DFT results

According to HSE06, the ordered GaP0.75Sb0.25(010) surface (space group Cm) (film 7.9 angstroms in thickness) has a theoretical direct band gap of 2.085 eV. According to r2SCAN, ordered Ge0.5Sn0.5SSe (space group Pm) (constrained to the HfSnS2Se2 lattice) has a theoretical direct band gap of 0.820 eV. At the HSE06 level, anatase (titanium dioxide) (under uniaxial strain of +1.5% in the [100] direction) shows a theoretical direct band gap of 3.939 eV. Experiment gives unstrained TiO2 (anatase, I41/amd) a smallest direct gap of 3.98 eV (experiment quoted from earlier work). According to DD-RSH-CAM, Ca2AuO2Br (space group R-3m) (biaxially strained by -4.5% in the (0001) plane, cell otherwise fixed) has a theoretical direct band gap of 4.741 eV.